Computed values

Formula, Symmetry, Case, Method, Remark, Result, lab value
MgAgSb, I-4c2, temperature: 300, r²SCAN+rVV10, -, "r2SCAN-BTE phonon thermal conductivity at 300 K, maximised over all directions 0.54 W/m-K; Tr(κ_L)/3 of the isotopically pure material at 300 K (BTE, r2SCAN functional) 0.52 W/m-K; Γ_4ph/Γ_total of heat-carrying phonons at 300 K (r2SCAN, BTE) 24.4 %; thermal-conductivity-weighted median phonon mean free path at 300 K from r2SCAN BTE calculations 9.2 nm; lattice thermal conductivity along the a axis at 300 K from the Boltzmann transport equation with r2SCAN 0.52 W/m-K; b-axis κ_l at T = 300 K obtained by solving the BTE with the r²SCAN functional 0.52 W/m-K", "thermal conductivity 0.85 W/(m K) (300 K, less the electrons' part, fit to measured lattice thermal conductivity)"
Sr5Bi3O, Pnma, temperature: 300, r²SCAN+rVV10, "without scattering by electrons; metallic, and in good metals electrons carry most of the heat; the lattice part leaves out scattering by electrons, so may be too high", "r2SCAN-BTE phonon thermal conductivity at 300 K, maximised over all directions 0.67 W/m-K; Tr(κ_L)/3 of the isotopically pure material at 300 K (BTE, r2SCAN functional) 0.59 W/m-K; lattice thermal conductivity along the a axis at 300 K from the Boltzmann transport equation with r2SCAN 0.52 W/m-K; b-axis κ_l at T = 300 K obtained by solving the BTE with the r²SCAN functional 0.67 W/m-K; c-axis lattice thermal conductivity at 300 K from the Boltzmann transport equation with r2SCAN 0.57 W/m-K", -
AgP₂, "P2₁/c, #14", temperature: 300, r2SCAN, -, "r2SCAN-BTE phonon thermal conductivity at 300 K, maximised over all directions 1.59 W/m-K; Tr(κ_L)/3 of the isotopically pure material at 300 K (BTE, r2SCAN functional) 1.23 W/m-K; Γ_4ph/Γ_total of heat-carrying phonons at 300 K (r2SCAN, BTE) 26.0 %; thermal-conductivity-weighted median phonon mean free path at 300 K from r2SCAN BTE calculations 19.7 nm; lattice thermal conductivity along the a axis at 300 K from the Boltzmann transport equation with r2SCAN 1.18 W/m-K; b-axis κ_l at T = 300 K obtained by solving the BTE with the r²SCAN functional 1.11 W/m-K", "thermal conductivity 1.2 W/(m K) (polycrystal, 295 K, less the electrons' part, lattice part of the measured thermal conductivity)"
Ag₂MgGeS₄, "Pc, #7", temperature: 300, r2SCAN, -, "r2SCAN-BTE phonon thermal conductivity at 300 K, maximised over all directions 0.63 W/m-K; Tr(κ_L)/3 of the isotopically pure material at 300 K (BTE, r2SCAN functional) 0.60 W/m-K; Γ_4ph/Γ_total of heat-carrying phonons at 300 K (r2SCAN, BTE) 24.0 %; thermal-conductivity-weighted median phonon mean free path at 300 K from r2SCAN BTE calculations 17.8 nm; lattice thermal conductivity along the a axis at 300 K from the Boltzmann transport equation with r2SCAN 0.59 W/m-K; b-axis κ_l at T = 300 K obtained by solving the BTE with the r²SCAN functional 0.57 W/m-K", -
Mg₃CdSe₄, "P4̄3m, #215", -, r²SCAN+rVV10, -, "r2SCAN-BTE phonon thermal conductivity at 300 K, maximised over all directions 8.50 W/m-K", -
LiBC, P63/mmc, temperature: 300, r²SCAN+rVV10, -, "r2SCAN-BTE phonon thermal conductivity at 300 K, maximised over all directions 132.57 W/m-K; Tr(κ_L)/3 of the isotopically pure material at 300 K (BTE, r2SCAN functional) 111.06 W/m-K; Γ_4ph/Γ_total of heat-carrying phonons at 300 K (r2SCAN, BTE) 10.7 %; thermal-conductivity-weighted median phonon mean free path at 300 K from r2SCAN BTE calculations 43.5 nm; lattice thermal conductivity along the a axis at 300 K from the Boltzmann transport equation with r2SCAN 132.57 W/m-K; b-axis κ_l at T = 300 K obtained by solving the BTE with the r²SCAN functional 132.57 W/m-K", -
BaZrTeO₆, "P3̄1c, #163", -, r2SCAN, -, "r2SCAN-BTE phonon thermal conductivity at 300 K, maximised over all directions 4.51 W/m-K", -
chalcopyrite ZnGeN₂, -, temperature: 300, r²SCAN+rVV10, -, "r2SCAN-BTE phonon thermal conductivity at 300 K, maximised over all directions 73.48 W/m-K; Tr(κ_L)/3 of the isotopically pure material at 300 K (BTE, r2SCAN functional) 74.79 W/m-K; Γ_4ph/Γ_total of heat-carrying phonons at 300 K (r2SCAN, BTE) 4.0 %; thermal-conductivity-weighted median phonon mean free path at 300 K from r2SCAN BTE calculations 328.2 nm; lattice thermal conductivity along the a axis at 300 K from the Boltzmann transport equation with r2SCAN 65.37 W/m-K; b-axis κ_l at T = 300 K obtained by solving the BTE with the r²SCAN functional 65.37 W/m-K", -
SnGe₄Te₄Se, "R3m, #160", -, r²SCAN+rVV10, -, "r2SCAN-BTE phonon thermal conductivity at 300 K, maximised over all directions 2.94 W/m-K", -
θ-Al₂O₃, -, temperature: 300, r2SCAN, -, "r2SCAN-BTE phonon thermal conductivity at 300 K, maximised over all directions 49.68 W/m-K; Tr(κ_L)/3 of the isotopically pure material at 300 K (BTE, r2SCAN functional) 37.95 W/m-K; Γ_4ph/Γ_total of heat-carrying phonons at 300 K (r2SCAN, BTE) 3.3 %; thermal-conductivity-weighted median phonon mean free path at 300 K from r2SCAN BTE calculations 51.9 nm; lattice thermal conductivity along the a axis at 300 K from the Boltzmann transport equation with r2SCAN 28.27 W/m-K; b-axis κ_l at T = 300 K obtained by solving the BTE with the r²SCAN functional 49.68 W/m-K", "Al2O3 (R-3c): thermal conductivity 36.3 W/(m K) (in the basal plane, 295 K, beam-offset frequency-domain thermoreflectance)"
PrY3S6, P21/m, -, r²SCAN+rVV10, -, "r2SCAN-BTE phonon thermal conductivity at 300 K, maximised over all directions 5.32 W/m-K", -
MgAlRhO₄, "Imma, #74", "temperature: 300, grain: 20", r2SCAN, -, "r2SCAN-BTE phonon thermal conductivity at 300 K, maximised over all directions 52.67 W/m-K; Tr(κ_L)/3 of the isotopically pure material at 300 K (BTE, r2SCAN functional) 46.54 W/m-K; Γ_4ph/Γ_total of heat-carrying phonons at 300 K (r2SCAN, BTE) 2.4 %; thermal-conductivity-weighted median phonon mean free path at 300 K from r2SCAN BTE calculations 158.6 nm; lattice thermal conductivity along the a axis at 300 K from the Boltzmann transport equation with r2SCAN 40.16 W/m-K; b-axis κ_l at T = 300 K obtained by solving the BTE with the r²SCAN functional 52.67 W/m-K", -
Cu₅MgGe₂O₈, "C2/m, #12", temperature: 300, r2SCAN, without scattering by spins, "r2SCAN-BTE phonon thermal conductivity at 300 K, maximised over all directions 24.26 W/m-K; Tr(κ_L)/3 of the isotopically pure material at 300 K (BTE, r2SCAN functional) 19.93 W/m-K", -
Al₂SbP, "I4̄2d, #122", -, r²SCAN+rVV10, -, "r2SCAN-BTE phonon thermal conductivity at 300 K, maximised over all directions 32.55 W/m-K", -
AgMg₂AlTe₄, "I4̄, #82", temperature: 300, r2SCAN, -, "r2SCAN-BTE phonon thermal conductivity at 300 K, maximised over all directions 3.07 W/m-K; Tr(κ_L)/3 of the isotopically pure material at 300 K (BTE, r2SCAN functional) 2.98 W/m-K; Γ_4ph/Γ_total of heat-carrying phonons at 300 K (r2SCAN, BTE) 23.9 %; thermal-conductivity-weighted median phonon mean free path at 300 K from r2SCAN BTE calculations 109.2 nm; lattice thermal conductivity along the a axis at 300 K from the Boltzmann transport equation with r2SCAN 3.07 W/m-K; b-axis κ_l at T = 300 K obtained by solving the BTE with the r²SCAN functional 3.07 W/m-K", -
ZnSc₂O₄, "Fd3̄m, #227", -, r2SCAN, -, "r2SCAN-BTE phonon thermal conductivity at 300 K, maximised over all directions 15.25 W/m-K", -
Al₂SiTe, "I4̄2d, #122", -, r2SCAN, -, "r2SCAN-BTE phonon thermal conductivity at 300 K, maximised over all directions 16.20 W/m-K; Tr(κ_L)/3 of the isotopically pure material at 300 K (BTE, r2SCAN functional) 16.55 W/m-K; Γ_4ph/Γ_total of heat-carrying phonons at 300 K (r2SCAN, BTE) 7.7 %; thermal-conductivity-weighted median phonon mean free path at 300 K from r2SCAN BTE calculations 184.9 nm; lattice thermal conductivity along the a axis at 300 K from the Boltzmann transport equation with r2SCAN 16.20 W/m-K; b-axis κ_l at T = 300 K obtained by solving the BTE with the r²SCAN functional 16.20 W/m-K", -
Mg2W3O8, P63mc, temperature: 300, r2SCAN, -, "r2SCAN-BTE phonon thermal conductivity at 300 K, maximised over all directions 24.31 W/m-K; Tr(κ_L)/3 of the isotopically pure material at 300 K (BTE, r2SCAN functional) 20.23 W/m-K; Γ_4ph/Γ_total of heat-carrying phonons at 300 K (r2SCAN, BTE) 1.7 %; thermal-conductivity-weighted median phonon mean free path at 300 K from r2SCAN BTE calculations 106.4 nm; lattice thermal conductivity along the a axis at 300 K from the Boltzmann transport equation with r2SCAN 24.31 W/m-K; b-axis κ_l at T = 300 K obtained by solving the BTE with the r²SCAN functional 24.31 W/m-K", -
Cu₃TaTe₄, "Fmm2, #42", -, r2SCAN, -, "r2SCAN-BTE phonon thermal conductivity at 300 K, maximised over all directions 2.74 W/m-K", -
RaCu₂SnTe₄, "P3₁21, #152", temperature: 300, r²SCAN+rVV10, -, "r2SCAN-BTE phonon thermal conductivity at 300 K, maximised over all directions 0.82 W/m-K; Tr(κ_L)/3 of the isotopically pure material at 300 K (BTE, r2SCAN functional) 0.77 W/m-K; Γ_4ph/Γ_total of heat-carrying phonons at 300 K (r2SCAN, BTE) 10.5 %; thermal-conductivity-weighted median phonon mean free path at 300 K from r2SCAN BTE calculations 38.4 nm; lattice thermal conductivity along the a axis at 300 K from the Boltzmann transport equation with r2SCAN 0.75 W/m-K; b-axis κ_l at T = 300 K obtained by solving the BTE with the r²SCAN functional 0.75 W/m-K", -
ZnGeAsP, Cc, "temperature: 300, grain: 20", r2SCAN, -, "r2SCAN-BTE phonon thermal conductivity at 300 K, maximised over all directions 23.88 W/m-K; Tr(κ_L)/3 of the isotopically pure material at 300 K (BTE, r2SCAN functional) 22.92 W/m-K; Γ_4ph/Γ_total of heat-carrying phonons at 300 K (r2SCAN, BTE) 7.5 %; thermal-conductivity-weighted median phonon mean free path at 300 K from r2SCAN BTE calculations 231.1 nm; lattice thermal conductivity along the a axis at 300 K from the Boltzmann transport equation with r2SCAN 22.83 W/m-K; b-axis κ_l at T = 300 K obtained by solving the BTE with the r²SCAN functional 20.46 W/m-K", -
AgZnGaTe₃, "I4̄2d, #122", temperature: 300, r²SCAN+rVV10, -, "r2SCAN-BTE phonon thermal conductivity at 300 K, maximised over all directions 2.70 W/m-K; Tr(κ_L)/3 of the isotopically pure material at 300 K (BTE, r2SCAN functional) 2.51 W/m-K; Γ_4ph/Γ_total of heat-carrying phonons at 300 K (r2SCAN, BTE) 18.0 %; thermal-conductivity-weighted median phonon mean free path at 300 K from r2SCAN BTE calculations 117.2 nm; lattice thermal conductivity along the a axis at 300 K from the Boltzmann transport equation with r2SCAN 2.70 W/m-K; b-axis κ_l at T = 300 K obtained by solving the BTE with the r²SCAN functional 2.70 W/m-K", -
PSe₂, "P2₁, #4", -, r²SCAN+rVV10, -, "r2SCAN-BTE phonon thermal conductivity at 300 K, maximised over all directions 1.22 W/m-K", -
Sc₂TeSe₂, "Immm, #71", -, r²SCAN+rVV10, -, "r2SCAN-BTE phonon thermal conductivity at 300 K, maximised over all directions 7.49 W/m-K", -